MVS run on AlNbNiRu in I-4m2, P = 6 GPa finished: average DOS within approximately ±0.2 eV of the Fermi level = 0.640 states/eV per atom, mean Fermi speed = 2.434 10⁵ m/s
r²SCAN run on PuZn3As3 in R-3 finished: conduction-band effective mass parallel to the ab plane = 14 m_0, me*[001] = 11 m_0
r2SCAN+rVV10 run on CsSb in P212121 finished: volume = 46.3 Å3/atom [observed: volume 46.16 Å³/atom (diffraction)]
r²SCAN run on Rb2TlInBr4 in P2/m, on the lattice of K2TlInBr4 finished: theoretical minimum direct energy gap = 3.006 eV
r²SCAN run on BeCdO2 in P41212 finished: volumetric mass density = 5.97 g/cm^3, energy relative to competing phases = 114 meV per atom, cohesive energy per atom = 4.64 eV/atom
r2SCAN with HSE06 band edges run on Al10B12Ba8O41 in P-1, substitutional N on the O site, 2i position, fractional coordinates 0.2, 0.85, 0.33 (remark: further charges may be stable) finished: zero-phonon energy for electron capture at a centre of charge 0 = 3.53 eV, relaxation energy for electron capture in charge state 0 = 1.24 eV, mean phonon energy ħω for electron capture at q = 0 = 93 meV, lower-bound Huang-Rhys factor for capture of an electron by the defect with charge 0 = 13.3, classical electron capture barrier for charge state 0 = 1.05 eV, photoluminescence peak energy for radiative recombination of a conduction-band electron with the defect in charge state 0 = 2.28 eV
r2SCAN+rVV10 run on As3La4O2Sr2 in I4/mmm finished: wavelength of the dip in R(λ) = 610 nm, reflectance at the dip = 23 %
r2SCAN shifted to the HSE06 gap run on CuF6PdSr in P312 finished: long-wavelength refractive index = 1.51, electronic contribution to the dielectric constant = 2.29, index of refraction at 589 nm = 1.52, birefringence in the long-wavelength limit = 0.045, Δn at 589 nm = 0.050, Abbe number Vd = 55
GGA-PBEsol run on Fe2LaSi(11-20) surface in R3m, thickness t = 3.9 Å finished: average DOS within approximately ±0.2 eV of the Fermi level = 1.078 states/eV per atom, DOS spin polarization near EF = -27.12 %, largest on-site spin moment = 1.872 μB
DFT-LDA run on AlCo3 in P4/mmm finished: volume = 10.5 Å3/atom
r2SCAN+U run on Ba5Y8Mn4O21 in I4/m finished: magnetization M = 0.00 μ_B/atom
r²SCAN run on Ba2Nb2O7 in Cmc21 (remark: signs depend on the cell's orientation) finished: piezoelectric strain tensor component d15 = -66.6 pC/N, piezoelectric strain tensor component d24 = -29.4 pC/N, piezoelectric strain tensor component d31 = 31.3 pC/N, piezoelectric strain tensor component d32 = -21.7 pC/N, piezoelectric strain tensor component d33 = -69.4 pC/N
r2SCAN+U run on MnO4Sb in Pbcn finished: hole eff. mass (c direction) = 1.4 m_0, hole effective mass along the b axis = 6.0 m_0, effective hole mass parallel to a = 6.9 m_0
r²SCAN run on O16PdPo7 in P1 finished: κ_lat along the a axis at 300 K from the phonon Boltzmann equation in r2SCAN = 1.64 W/m-K, b-axis lattice thermal conductivity at 300 K from the Boltzmann transport equation with r2SCAN = 1.88 W/m-K, κL along c at 300 K (r2SCAN-BTE) = 1.43 W/m-K, thermal-conductivity-weighted median phonon mean free path at 300 K from r2SCAN BTE calculations = 12.3 nm, directionally averaged lattice thermal conductivity κl at 300 K for a monoisotopic composition (Peierls–Boltzmann equation, r2SCAN) = 1.65 W/m-K, 4-phonon to total scattering rate ratio for heat-carrying modes (phonon BTE, r2SCAN, 300 K) = 13.0 %
r²SCAN run on BiPd in P63/mmc finished: 4d-projected electron count per Pd site in the occupied bands = 9.3, centre of gravity of the occupied Pd 4d states with respect to the Fermi energy = -3.12 eV, 6s-projected electron count per Bi site in the occupied bands = 1.8, centre of gravity of the occupied Bi 6s states with respect to the Fermi energy = -11.07 eV, 6p-projected electron count per Bi site in the occupied bands = 3.1, centre of gravity of the occupied Bi 6p states with respect to the Fermi energy = -3.24 eV
r2SCAN+U run on IrMg2MnO6 in R3 finished: Mn 3d projected DOS at the Fermi level (states/eV per Mn atom) = 0.12, Ir 5d projected DOS at the Fermi level (states/eV per Ir atom) = 1.43, O 2p projected DOS at the Fermi level (states/eV per O atom) = 0.18
r²SCAN run on Ge3La2PRu4 in P4mm finished: color coordinate L* = 73, color coordinate a* = -2, yellowness (b*) = 5, C* value in CIELAB color space = 6
r2SCAN+rVV10 run on BeZnSeTe in R3m finished: theoretical minimum direct energy gap = 1.679 eV
EAM (force field) run on Ti2FeAl3 in R-3m (remark: doubtful: it relaxed to a cell whose proportions differ from the given one's by over 8%) finished: volume = 15.9 Å3/atom
r²SCAN run on Ge4HfRh6 in P-6m2 finished: Hf 5d projected DOS at the Fermi level (states/eV per Hf atom) = 0.49, Rh 4d projected DOS at the Fermi level (states/eV per Rh atom) = 0.44, Ge 4s projected DOS at the Fermi level (states/eV per Ge atom) = 0.041, Ge 4p projected DOS at the Fermi level (states/eV per Ge atom) = 0.14
a fit to the RPA's screening (on r2SCAN's bands) run on AsCuKNaSe4 in I-4 finished: inverse screening radius = 1.14 Å⁻¹
PBE0 run on m-HfO2, complex of substitutional N on the O site and a missing O atom (remark: the host may rearrange around N_O–v_O(+5)) finished: transition level ε(5+/4+) measured from the VBM = 1.38 eV
SevenNet-l3i5+D3(BJ) (machine-learned potential) run on AlAsO4 in C2221 (remark: without LO-TO splitting) finished: ω_max(Γ) = 952 cm⁻¹
rVV10 run on SSeTe2V2 in P3m1 (remark: without LO-TO splitting) finished: ω_max(Γ) = 301 cm⁻¹